Computed values

beta-Fe2O(PO4) (I4_1/amd) / r2SCAN+U / maximum atomic magnetic moment μ_max: 3.79 μB / net magnetization: 0.00 T / energy advantage of parallel spin alignment over the best alternative arrangement: -58 meV per magnetic atom [lab value: Fe2O(PO4) (Pnma): ordered moment 4.22 μB (for Fe, the larger of two iron sites, at 12.1 K)]
monoclinic AgBSe2 (P2_1) / r2SCAN+rVV10 / C46: 1.6 GPa
orthorhombic SrNi5As3 (Cmcm) / r²SCAN / imaginary part of the interband dielectric function at 0.5 eV: 65 / imaginary part of the interband dielectric function at 0.75 eV: 38 / imaginary part of the interband dielectric function at 1 eV: 35 / imaginary part of the interband dielectric function at 1.25 eV: 29 / imaginary part of the interband dielectric function at 1.5 eV: 22 / imaginary part of the interband dielectric function at 2 eV: 17
ScFePt6 (P4/mmm) / r²SCAN / calculated band gap: 0.00 eV
half-Heusler ThRhSb, conduction-band electrons / HSE06+SOC / Seebeck coefficient α for a doping density of 1e+18/cm³ at 900 K: -673 μV K⁻¹ / Seebeck coefficient α for a doping density of 1e+19/cm³ at 900 K: -497 μV K⁻¹ / Seebeck coefficient α for a doping density of 1e+20/cm³ at 900 K: -303 μV K⁻¹ / Seebeck coefficient α for a doping density of 1e+21/cm³ at 900 K: -136 μV K⁻¹
trigonal Sc2O2Te (P-3m1) / HSE (remark: doubtful) / calculated band gap: 0.47 eV
tetragonal Bi3O4Br (P4/mmm) / r²SCAN / formation energy: -1.34 eV per atom
trigonal NaNpTaO6 (P-31c) / r2SCAN+U / energy above hull (E_hull): 92 meV atom⁻¹ / ρ: 6.92 g cm⁻³
Ag2MgPdF6 (C2/m) / r²SCAN / energy offset between the first and second valence bands: 0.30 eV
HgZn2S3 (R3m) / GGA-PBEsol / atomic volume: 21.2 Å3/atom
tetragonal Sm2Fe3Si5 (P4/mnc) / r²SCAN / electronic density of states at the Fermi level N(E_F): 0.22 per eV per atom
monoclinic C10H12BrNO3S (P2_1) / r2SCAN+rVV10 / band-gap shift per unit pressure: -126 meV/GPa / calculated hydrostatic deformation potential of the gap (dE_g/dlnV): 1.44 eV / calculated change in the smallest direct energy gap per unit volumetric strain: 1.29 eV / bulk modulus of elasticity: 11.4 GPa